Computed values

Mg2Si in Fm-3m, +3% uniaxial strain along [001] by LAK => volume 21.4 Å³/atom [measured: unstrained Mg2Si (Fm-3m): volume = 21.22 Å³/atom (diffraction)]
perovskite-type AgTiO2F by hybrid DFT (HSE06) => calculated least direct gap 2.77 eV
Ag2TeSe in #29 by DFT (PBE) => density 6.80 g/cm³, energy above competing phases 24 meV/atom, cohesive energy 2.57 eV/atom
HfSn2S5Se in #8, nanosheet, 2 layers by PBE+D3(BJ) => cleavage energy 0.35 J/m2
CsCl-type silver chloride by hybrid DFT (HSE06) => calculated band gap 2.01 eV [measured: AgCl (Fm-3m): band gap = 3.0 eV]
ScRe2 in P63/mmc by r2SCAN+rVV10 => spin polarisation of the current, negative for the minority spin 0.0 %, root-mean-square Fermi velocity 4.26 10⁵ m/s, lowest plasma frequency of any direction 4.00 eV, resistivity times mean free path 12.4 10⁻¹⁶ Ω m², resistivity times mean free path, along the best axis 9.8 10⁻¹⁶ Ω m², resistivity times mean free path, along the worst axis 14.2 10⁻¹⁶ Ω m²
Nd3Ru4Os2P6 in #119 by DFT (r2SCAN) => density 9.16 g/cm³, energy above competing phases 19 meV/atom, states at Fermi level 0.38 per eV per atom
Rb2Sr(TeO3)2 in #147 by DFT (r2SCAN) => highest vibration at Γ, without the longitudinal shift 742 cm⁻¹, frequency of the strongest infrared line 688 cm⁻¹, share of the strongest infrared line in the strength of all 55 %, strength of the strongest infrared line 2157 km/mol per formula unit, strength per volume of all the infrared lines 16.20 km/mol per Å³
Sc2SeS in P4/mmm by DFT (PBEsol) => bulk modulus 100 GPa
LaRh3B2 in #191 by DFT (PBEsol) => logarithmic mean energy of the phonons that couple 15.8 meV, London penetration depth without defects 51 nm, coherence length without defects 79 nm, spread of the superconducting gap over the Fermi surface 79 %, product of λ and the phonons' mean square energy 526 meV²
Li2CaPb in #225 by r2SCAN+rVV10 => calculated band gap 0.00 eV
MgCd2S3 in #156 by DFT (PBEsol) => density 3.977 g/cm³, mean distance to the nearest neighbour 2.484 Å, lattice constant a 4.086 Å, lattice constant c 9.974 Å, mean distance from the S site to its 4 nearest neighbours 2.500 Å